Calculated properties

TlVOF$_{4}$ [C2, No. 5] by r²SCAN+rVV10 → ρ$_{calc}$ 5.53 g/cc, cohesive energy 4.67 eV atom⁻¹
TiVB$_{2}$ [P4/mmm, No. 123] by MACE-MPA-0 (machine-learned potential) → arithmetic mean of the Voigt and Reuss shear moduli 143.3 GPa, isotropic Young's modulus in the Voigt–Reuss–Hill (VRH) scheme 358.0 GPa, second-order elastic constant C$_{11}$ 433.8 GPa, second-order elastic constant C$_{12}$ 208.9 GPa, second-order elastic constant C$_{13}$ 78.85 GPa, second-order elastic constant C$_{33}$ 539.7 GPa
La$_{2}$Th$_{2}$O$_{7}$ [P$\bar{4}$m2, No. 115] by HSE06 → calculated minimum direct band gap 4.25 eV
cubic La2O3 [Ia-3], +1.6% biaxial strain in the (111) plane by r2SCAN → static k value 18.3; vs expt.: La2O3 (Ia-3): static permittivity 16 (film, 9 nm, MOS capacitance at room temperature)
Ba(BH$_{4}$)I [R3m, No. 160] by r2SCAN → V/N 18.3 Å³ per atom
K$_{4}$BeP$_{2}$ [R$\bar{3}$m, No. 166] by r2SCAN → ε$_{∞}$ (r2SCAN) 3.98
RhOF3 [P42/mnm] by r²SCAN+rVV10 → magnetization M 0.00 μB per atom
LaIn$_{3}$ [Pm$\bar{3}$m, No. 221] by r²SCAN+rVV10 (remark: doubtful) → average electron speed at the Fermi level 6.101 10⁵ m/s
CsAg2BaTe4 [I4mm] by r2SCAN → V/N 34.0 Å³ per atom
Li$_{2}$Rh [Fm$\bar{3}$m, No. 225] by r2SCAN → ρ$_{calc}$ 4.10 g/cc, energy relative to competing phases 627 meV/atom, cohesive energy 2.37 eV atom⁻¹, D(E$_{F}$) 0.58 per eV per atom
Co3SiH [I4/mcm] by r2SCAN (remark: the magnetic order is undecided) → maximum magnetic moment on an individual atom 0.93 μ_B, saturation magnetic polarisation J$_{s}$ 0.57 T, absolute spin polarisation at the Fermi level 49 %, energy advantage of parallel spin alignment over the best alternative arrangement 4 meV per magnetic atom
SrPb$_{2}$O$_{3}$ [P2$_{1}$3, No. 198] by r2SCAN → V/N 21.8 Å³ per atom